Computed values

* fluorite cadmium fluoride: r2SCAN meta-GGA shear modulus 34.5 GPa, modulus of elasticity in tension 94.0 GPa, Poisson ratio 0.36, crystal density 6.39 g cm⁻³, bulk modulus 113 GPa, universal elastic anisotropy index 1.0 [experiment: shear modulus 33 GPa, Poisson's ratio 0.36 (fluorite, 295 K, Hill average of single-crystal constants, ultrasonic pulse), density 6.33 g/cm³ (298 K), bulk modulus 100.53 GPa (fluorite, 295 K, isothermal, ultrasonic pulse)]
* hexagonal CuPd (P$\bar{6}$m2, #187): SCAN+rVV10 computed band gap 0.0 eV [experiment: CuPd (Pm-3m): band gap 0 eV (metallic, no gap)]
* MgGa5O8 (F-43m): r2SCAN meta-GGA (remark: metallic, and in good metals electrons carry most of the heat) Pugh ratio (K/G) 2.66, longitudinal wave speed c$_L$ 7.00 km/s, v$_t$ 3.51 km/s, mean sound velocity v$_m$ 3.93 km/s, θ$_{Debye}$ 532 K, κ$_{min}$ 1.6 W/mK
* triclinic Nb$_2$MoO$_8$ (P1, #1), n-type carriers: HSE06 with spin–orbit coupling Seebeck coefficient (1e+18 cm⁻³ doping, 900 K) -714 uV/K, Seebeck coefficient (1e+19 cm⁻³ doping, 900 K) -517 uV/K, Seebeck coefficient (1e+20 cm⁻³ doping, 900 K) -324 uV/K, Seebeck coefficient (1e+21 cm⁻³ doping, 900 K) -171 uV/K
* TiHg2Cd (P4/mmm), neutral Hg vacancy, 32-atom cell: r2SCAN+D3(BJ)-ATM density of states N(E) averaged over approximately E$_F$ ± 0.4 eV 0.593 states/eV per atom, DOS spin polarization near E$_F$ 0.75 %, net spin magnetisation per cell 13.88 μ_B, largest local spin magnetic moment μ$_{spin}$ 1.476 μ_B
* GeV2O6 (P-1): r2SCAN+U total magnetic moment per atom 0.2 Bohr magnetons per atom
* orthorhombic YGe (Pnma, #62): r2SCAN meta-GGA (remark: metallic, and in good metals electrons carry most of the heat) Pugh ratio (K/G) 1.38, longitudinal wave speed c$_L$ 5.34 km/s, v$_t$ 3.24 km/s, mean sound velocity v$_m$ 3.58 km/s, θ$_{Debye}$ 377 K, κ$_{min}$ 0.82 W/mK
* Ca4YO(BO3)3 (Cm): r2SCAN meta-GGA ΔE$_{hull}$ 2 meV atom⁻¹, cohesive energy (E$_{coh}$) 6.54 eV per atom, crystal density 3.29 g cm⁻³ [experiment: density 3.269 g/cm³]
* orthorhombic manganese metasilicate (MnSiO$_3$) (Pbcn, #60): r2SCAN+U E$_f$ -2.7 eV per atom [experiment: MnSiO3 (P-1): formation enthalpy -315.7 kcal/mol (298 K, crystalline)]
* trigonal Nb$_2$Ru (P$\bar{3}$m1, #164), at 4 GPa: PET-OMAD-S (machine-learned potential) lowest optical phonon frequency at Γ (imaginary shown as negative) 159.4 cm-1
* Ge2BiInTe5 (Cm): B1WC computed E$_g$ (direct) 1.107 eV
* orthorhombic CaIrGaAl (Cmc2$_1$, #36): r2SCAN meta-GGA N(E$_F$) with SOC 0.45 per eV per atom
* monoclinic AgZrVO$_5$ (C2/c, #15): r2SCAN meta-GGA conduction-band effective mass 1.40 m_e
* orthorhombic SrIrB (Cmce, #64): r2SCAN meta-GGA crystal density 8.16 g cm⁻³
* orthorhombic GaSn (Cmcm, #63): r2SCAN meta-GGA R(450 nm) 86 %, R(550 nm) 86 %, R(633 nm) 83 %, R(650 nm) 84 %
* monoclinic Rb$_3$NpF$_7$ (Cm, #8): r2SCAN meta-GGA NN Np–F separation 2.21 Å, NN Rb–F separation 2.73 Å